Ca5Zn2Sn5 intermetallic (Immm)
functional: r2SCAN
elastic modulus c44: 18.4 GPa
elastic modulus c55: 36.0 GPa
elastic modulus c66: 32.6 GPa

La2Pd9Sb3 (Cmcm)
functional: r2SCAN
EFG tensor eigenvalue Vzz for La: 4.94 ×10²¹ V/m²
asymmetry parameter of the electric field gradient at La: 0.28
size of the La NMR quadrupolar coupling CQ: 24.6 MHz
highest NQR transition frequency for La: 5.23 MHz

Al3Sr3Ge2SbO14 (P321)
functional: r2SCAN
volume per atom: 13.1 Å3/atom

PtK2TeS (Imm2)
functional: r²SCAN+rVV10 shifted to the HSE06 gap
long-wavelength limit of the optical refractive index n∞: 2.43
electronic part of the relative permittivity (εel): 5.89
refractive index at 589 nm: 2.68
zero-frequency electronic birefringence Δn(0): 0.727
birefringence at 589 nm: 1.027
direct absorption onset at α = 1 μm⁻¹: 2.66 eV

titanite-type CaGe2O5 (C2/c), holes
functional: r²SCAN + SOC
maximum power factor divided by relaxation time at 300 K: 15 ×10¹⁰ W/(m K² s)
maximum power factor divided by relaxation time at 600 K: 23 ×10¹⁰ W/(m K² s)
maximum power factor divided by relaxation time at 900 K: 25 ×10¹⁰ W/(m K² s)

La4As2PS (P2/m)
functional: r²SCAN+rVV10
formation energy per atom: -2.02 eV per atom

Sr2Zn2O2TeS (P3m1)
functional: r2SCAN
EFG tensor eigenvalue Vzz for Te: 1.16 ×10²¹ V/m²
asymmetry parameter of the electric field gradient at Te: 0.00
EFG tensor eigenvalue Vzz for S: -7.35 ×10²¹ V/m²
asymmetry parameter of the electric field gradient at S: 0.00
size of the S NMR quadrupolar coupling CQ: 12.3 MHz
highest NQR transition frequency for S: 6.17 MHz

LiAlMo2O8 (P-1), electrons
functional: HSE06 + SOC
remark: The electrons are so heavy that they may hop rather than move in bands, which the calculation assumes
Seebeck coefficient α for a doping density of 1e+18/cm³ at 900 K: -833 μV/K
Seebeck coefficient α for a doping density of 1e+19/cm³ at 900 K: -635 μV/K
Seebeck coefficient α for a doping density of 1e+20/cm³ at 900 K: -436 μV/K
Seebeck coefficient α for a doping density of 1e+21/cm³ at 900 K: -240 μV/K

Ti2GaC(0001) on top of MoO3(100)
functional: r²SCAN+rVV10
remark: this method failed a lab check: work of separation
interfacial work of separation: 4.97 J/m2

barium oxide (BaO2) (Cmcm)
functional: PBEsol
remark: without LO-TO splitting
ω_max(Γ): 892 1/cm
measured: BaO2 (I4/mmm): highest zone-centre phonon = 843 cm⁻¹ (powder, Raman)

melt-quenched amorphous (TiO2)0.88(PbO)0.12
functional: r²SCAN+rVV10
remark: a learned potential made the glass
high-frequency dielectric constant: 5.42
ε(0): 31.5

C30H32Cl2Cu2N6O2S2 (C2/m)
functional: r²SCAN+rVV10
volume per atom: 9.6 Å3/atom

melt-quenched amorphous Si0.79Sr0.21O1.24N0.37
functional: r2SCAN
remark: a learned potential made the glass
per-atom formation energy: -2.517 eV per atom

La3ScSn2 (Immm)
functional: r2SCAN
interband part of Im ε(ω) at a photon energy of 3 eV: 11
interband part of Im ε(ω) at a photon energy of 5 eV: 8.5

Cu2RhF6 (Pnnm)
functional: r2SCAN
rigidity modulus: 18.1 GPa
E-modulus: 48.3 GPa
Poisson's ratio ν: 0.33
volumetric mass density: 4.95 g/cm³
bulk modulus −V(∂P/∂V): 36.7 GPa
universal anisotropy index A^U: 1.8

La2NiIr (P21/m)
functional: r2SCAN
energy width ΔE of the hyperbolic window: 0.00 eV
absorptive part ε2 of the interband dielectric function averaged from 800 to 2500 nm: 28

ZrTaAl4 (F-43m)
functional: r2SCAN
formation energy per atom: -0.41 eV per atom

SrSnTeO6 (P312), Sn vacancy
functional: r²SCAN with HSE06 band edges
transition level ε(0/+) measured from the VBM: 1.72 eV
donor ionization energy (0/+): 2.87 eV
acceptor ionization energy (-/0): 2.62 eV
transition level ε(-/0) measured down from the CBM: 1.97 eV
transition level ε(2-/-) measured from the VBM: 3.05 eV
transition level ε(2-/-) measured down from the CBM: 1.55 eV

Co2FeGeO6 (R3)
functional: r²SCAN+U
separation of the two highest valence bands in the VBM spin channel: 0.00 eV

HfCuNS (R-3m)
functional: r2SCAN
splitting of the top two valence bands: 0.00 eV

CuZn2GaTe4 (I-42m), (110) surface
functional: r²SCAN+rVV10
surface electron affinity Eea calculated with a semilocal XC functional: 3.82 eV
surface ionisation potential from a semi-local functional: 5.00 eV

Ag2CO3 (P-6), In replacing C (In_C) (site 3 of 3), 1-in-6 replacement
functional: DD-r²SCANH
remark: doubtful: the k-mesh, or the interpolation on it, may be too coarse
calculated widest DOS gap near the Fermi level EF: 1.418 eV
measured: undoped Ag2CO3 (monoclinic, P21/m): band gap = 2.5 eV

Ca2GeS4 (P21)
functional: r2SCAN
EFG tensor eigenvalue Vzz for Ge: -1.93 ×10²¹ V/m²
asymmetry parameter of the electric field gradient at Ge: 0.51
size of the Ge NMR quadrupolar coupling CQ: 9.16 MHz
highest NQR transition frequency for Ge: 1.49 MHz

Mg2SiO4 (P-3m1)
functional: r2SCAN
constant-volume specific heat capacity at 298 K: 0.827 J/g·K